When Na2O3Ti (phase not stated) is measured, the formation enthalpy is -1576.1 kJ/mol (298 K). We ran HSE06 on Na2O3Ti in P-1 and found that its E_f is -2.50 eV/atom.

When fourfold vacancy in ZrO2 at Δμ(O) = −1 eV is calculated with VASP (PBEsol, Makov-Payne), the first-electron lattice relaxation energy E_rel is 0.976 eV, the effective Hubbard U of the defect is 0.334 eV and the binding energy is 0.000 eV.

We ran r²SCAN on BiLa2Pt2 in P4/mbm and found that its E_f is -1.19 eV/atom.

We ran rev-vdW-DF2 on CaMg4Sb2Te2 in R-3m and found that its calculated density is 4.26 g/cm3.

When the (010) surface of PbSnS2 in Amm2 (4.1 Å film) is calculated with HSE06@PBE (remark: doubtful), the theoretical minimum direct band gap is 2.057 eV.

We ran r²SCAN+D3(BJ) on a sheet of HfZrS4 in C2/m (3 layers) and found that its cleavage energy Ecl is 0.35 J/m2.

When CI2Lu2 in R-3m is calculated with r²SCAN+D4, the smallest energy separation to the next band among states near the valence band maximum is 0.00 eV, the smallest principal effective mass of holes is 0.43 m_e, the hole effective mass in the heaviest direction is 4.96 m_e, the separation ΔE between the top valence band and the next lower band at the hole band edge is 0.00 eV and the average in-plane me* is 0.33 m_e.

We ran PBE+D3(BJ) on a (111)-oriented surface of auricupride (AuCu3) (film 6.6 angstroms in thickness) (remark: doubtful: it includes the strain energy of another functional's geometry) and found that its specific surface energy is 1.87 J/m2.

When GeSnTe2 in Cm is calculated with rev-vdW-DF2, the net magnetization is 0.00 μ_B/atom.

When CuF5Ni in Cc is calculated with r²SCAN+U, the calculated density is 4.74 g/cm3 and the energy relative to competing phases is 57 meV/atom.

When rock-salt FeN is calculated with r²SCAN, the calculated density is 6.16 g/cm3, the energy relative to competing phases is 226 meV/atom, the energy of cohesion is 4.65 eV/atom and the D(EF) is 0.11 per eV per atom.

When LaSnZn in P63/mmc is calculated with r²SCAN+rVV10, the E_f is -0.78 eV/atom.

We ran VASP (PBEsol with hybrid band edges) on CuInS2 with Mg and Cl doping levels of 10^19 and 10^18.8 cm⁻³ (growth conditions: 400 °C, anion share 0.4, copper share 0.1) and found that its acceptor level above the valence band maximum is 0.0826 eV, its log10 of the number of compensating elementary charges per cm³ is 18.49 and its supersaturation expressed as a chemical potential difference is 0.429 eV.

When MgRh in Pm-3m (lattice fixed to that of RhAl) is calculated with PBEsol, the λ is 0.156 and the electronic mean free path ℓ at 300 K is 20.93 nm.

In experiments on Cu2S (chalcocite, P21/c), the hole mass is 1.5 m_e (approximate). When tetragonal chalcocite (Cu2S) is calculated with r²SCAN, the hole effective mass in the heaviest direction is 1.94 m_e, the separation ΔE between the top valence band and the next lower band at the hole band edge is 0.30 eV, the minimum interband spacing to the next-higher band over near-edge electron states is 0.21 eV, the smallest energy separation to the next band among states near the valence band maximum is 0.00 eV and the valence-band complexity factor is 3.1.

In the lab, MgIn2S4 (Fd-3m) shows a volume of 21.80 Å³/atom (diffraction). We ran PBE on MgIn2S4 in Imma and found that its volume per atom is 21.8 Å³/atom.

When AgO2Y in R-3m is calculated with r²SCAN, the calculated density is 5.76 g/cm3, the energy relative to competing phases is -6 meV/atom and the energy of cohesion is 5.65 eV/atom.

We ran optB86b-vdW on BiI2LiPo in R3m and found that its area-normalized exfoliation energy is 26.0 meV/Å^2.

When HfS2Se in Pm is calculated with r²SCAN+rVV10, the theoretical band gap is 0.56 eV.

When Si3VZr4 in I4/mcm is calculated with PBE, the calculated density is 5.87 g/cm3, the energy relative to competing phases is 68 meV/atom, the energy of cohesion is 6.26 eV/atom and the D(EF) is 0.68 per eV per atom.

When CuLi2Rh in P-6m2 (wavelength: 633, thickness: 10) is calculated with r²SCAN, for the best-conducting or the mean polarisation, the energy of the first plasmon for the polarisation of highest conductivity or averaged over polarisations is 8.39 eV.

When PRuS (P21/c) is measured, the density is 6.04 g/cm³ (arsenopyrite type, 298 K, X-ray density). We ran r²SCAN on PRuS in P21/c and found that its calculated density is 5.97 g/cm3 and its energy of cohesion is 4.99 eV/atom.

We ran PBEsol on Al2MoN2Ti3 in P3m1 and found that its E_f is -1.06 eV/atom.

In the lab, Ca2InN (Cmcm) shows a band gap of 0 eV (a metal, no gap). When Ca2InN in Cmcm is calculated with r²SCAN+rVV10, the theoretical band gap is 0.00 eV.

We ran r²SCAN+rVV10 on BF4H4N in P-4 and found that its theoretical smallest valence-to-conduction band separation at the same k-point is 7.97 eV.

We ran r²SCAN on PaPtSi in P3m1 and found that its calculated density is 12.89 g/cm3, its energy of cohesion is 6.60 eV/atom and its D(EF) is 0.867 per eV per atom.

We ran PBEsol on B1 SbY (lattice fixed to that of LaSb) and found that its DOS within ~0.2 eV of EF is 0.142 states/eV per atom.

We ran r²SCAN on BaBr6O2U in P21 and found that its E_f is -1.95 eV/atom.

When PRe2 (Pnma) is measured, the density is 16.387 g/cm³ (X-ray). We ran r²SCAN on PRe2 in Pnma and found that its calculated density is 16.37 g/cm3, its energy of cohesion is 6.46 eV/atom and its D(EF) is 0.421 per eV per atom.

We ran SevenNet-l3i5 (machine-learned potential) on shandite Rh3Sn2S2 in R-3m and found that its E_f is -0.50 eV/atom.

When Bi2CsF7 in Cc (ISPIN = 1) is calculated with r²SCAN, the calculated density is 6.30 g/cm3 and the energy of cohesion is 3.79 eV/atom.

We ran r²SCAN+rVV10 on Br2F2Ta in Cmce and found that its calculated density is 5.29 g/cm3, its energy relative to competing phases is 176 meV/atom and its energy of cohesion is 4.65 eV/atom.